| formula | space group | functional | remark | result | experiment |
|---|---|---|---|---|---|
| Pr₅Ga₃ | #130 | r2SCAN meta-GGA | 4f moments left out | volume scaling exponent of the magnetic moment 0.63 | - |
| rutile MoO2 | P42/mnm | r2SCAN+U | - | volume scaling exponent of the magnetic moment 0.52; modulus of hydrostatic compression 242 GPa | - |
| Ba₄LaZr₃O₁₂ | #229 | r2SCAN meta-GGA | - | volume scaling exponent of the magnetic moment 0.44; modulus of hydrostatic compression 129 GPa | - |
| MoFeRuZn | #216 | r2SCAN meta-GGA | - | volume scaling exponent of the magnetic moment 1.69; modulus of hydrostatic compression 202 GPa | - |
| Hf₅VSi₄ | #83 | r2SCAN meta-GGA | - | volume scaling exponent of the magnetic moment 3.50; modulus of hydrostatic compression 150 GPa | - |
| Y2FeNi2 | Immm | r2SCAN meta-GGA | - | volume scaling exponent of the magnetic moment 0.78; modulus of hydrostatic compression 89.0 GPa | - |
| V₃Ni₂Rh₃ | #71 | r2SCAN meta-GGA | - | volume scaling exponent of the magnetic moment 4.55; modulus of hydrostatic compression 231 GPa | - |
| ScTi₃In₃ | #176 | r2SCAN meta-GGA | - | volume scaling exponent of the magnetic moment 1.44; modulus of hydrostatic compression 85.6 GPa | - |
| Ca₂VPt₄Ge₃ | #115 | r2SCAN meta-GGA | - | volume scaling exponent of the magnetic moment 1.67 | - |
| Ta₂FeAl₃ | #194 | r2SCAN meta-GGA | - | volume scaling exponent of the magnetic moment 1.38; modulus of hydrostatic compression 172 GPa | - |
| calcium iridate (CaIrO₃) | #148 | r2SCAN meta-GGA | - | volume scaling exponent of the magnetic moment 0.14; modulus of hydrostatic compression 147 GPa | CaIrO3 (Cmcm): bulk modulus = 181 GPa (single crystal, single-crystal compression to 8 GPa) |
| V6WFe | Amm2 | r2SCAN meta-GGA | - | volume scaling exponent of the magnetic moment 6.90 | - |
| Mn₂Co₃Ga | #65 | r2SCAN meta-GGA | - | volume scaling exponent of the magnetic moment 0.78; modulus of hydrostatic compression 164 GPa | - |
| Ba2ScSnO6 | Fm-3m | r2SCAN meta-GGA | - | volume scaling exponent of the magnetic moment 0.28 | - |
| Sc₅MgCo₄ | #123 | r2SCAN meta-GGA | - | volume scaling exponent of the magnetic moment 1.60; modulus of hydrostatic compression 77.9 GPa | - |
| SrY₂Ag | #99 | r2SCAN meta-GGA | - | volume scaling exponent of the magnetic moment 0.00; modulus of hydrostatic compression 35.0 GPa | - |
| Ca2MnGaO5 | Ima2 | r2SCAN+U | - | volume scaling exponent of the magnetic moment 0.22; modulus of hydrostatic compression 137 GPa | - |
| Zr3Co2Zn | P4/mmm | r2SCAN meta-GGA | - | volume scaling exponent of the magnetic moment 1.21; modulus of hydrostatic compression 126 GPa | - |
| Mn₂RuSn | #119 | r2SCAN meta-GGA | - | volume scaling exponent of the magnetic moment 0.69; modulus of hydrostatic compression 134 GPa | - |
| Ti5Ir6Al | Immm | r2SCAN meta-GGA | - | volume scaling exponent of the magnetic moment 0.92; modulus of hydrostatic compression 246 GPa | - |
| CuCrTiS₄ | #46 | r2SCAN meta-GGA | - | volume scaling exponent of the magnetic moment 0.43; modulus of hydrostatic compression 97.0 GPa | - |
| Fe2WO6 | Pbcn | r2SCAN+U | - | volume scaling exponent of the magnetic moment 0.08; modulus of hydrostatic compression 206 GPa | - |
| Cr₆C₂N | #162 | r2SCAN meta-GGA | - | volume scaling exponent of the magnetic moment 2.88; modulus of hydrostatic compression 161 GPa | - |
| NiRh₃Ga₂ | #123 | r2SCAN meta-GGA | - | volume scaling exponent of the magnetic moment 0.67; modulus of hydrostatic compression 218 GPa | - |
| Ca3Ni2O7 | Cmc21 | r2SCAN+U | - | volume scaling exponent of the magnetic moment 7.28; modulus of hydrostatic compression 123 GPa | - |
| BaMgAgAl₂ | #44 | r2SCAN meta-GGA | - | volume scaling exponent of the magnetic moment -0.67; modulus of hydrostatic compression 47.9 GPa | - |
| MoNi₄Pd | #216 | r2SCAN meta-GGA | - | volume scaling exponent of the magnetic moment 4.30; modulus of hydrostatic compression 241 GPa | - |
| Y₁₁Ir₅O₂₈ | #1 | r2SCAN meta-GGA | - | volume scaling exponent of the magnetic moment 0.03; modulus of hydrostatic compression 179 GPa | - |
| Ba₂Sr₂Ca | #71 | r2SCAN meta-GGA | - | volume scaling exponent of the magnetic moment -0.01; modulus of hydrostatic compression 10.8 GPa | - |
| TiV₂Se₄S₂ | #156 | r2SCAN+rVV10 | - | volume scaling exponent of the magnetic moment 0.35; modulus of hydrostatic compression 30.7 GPa | - |
| Ti2FeSi2 | C2/m | r2SCAN meta-GGA | - | volume scaling exponent of the magnetic moment 7.12; modulus of hydrostatic compression 148 GPa | - |
| Ba₄Rh₂In₃ | #12 | r2SCAN meta-GGA | - | volume scaling exponent of the magnetic moment -1.39; modulus of hydrostatic compression 28.3 GPa | - |